Calculated properties

crystal, symmetry, system, theory, volume per atom [Å³ per atom], expt.
rock-salt TiC, Fm-3m, -, r2SCAN, 10.1, volume 10.13 Å³/atom (diffraction)
Na₂SnBr₆, "P3̄1m, No. 162", -, vdW-DF3-opt2, 30.9, -
VMoC₂, "P6₃/mmc, No. 194", -, PBE, 9.7, -
cuprite Cu₂O, -, -, PBEsol, 12.6, volume 12.97 Å³/atom (diffraction)
HgAuTeI, Pbcm, -, r2SCAN+rVV10, 33.3, -
PtCuAl₄, "I422, No. 97", -, PET-OMAD-S (machine-learned potential), 15.2, -
ω-Ti, -, -0.5% [11̄00] uniaxial strain, r2SCAN, 17.0, unstrained Ti (P63/mmc): volume 17.66 Å³/atom (diffraction)
LiMoIr₆, "P6̄m2, No. 187", -, r2SCAN, 14.0, -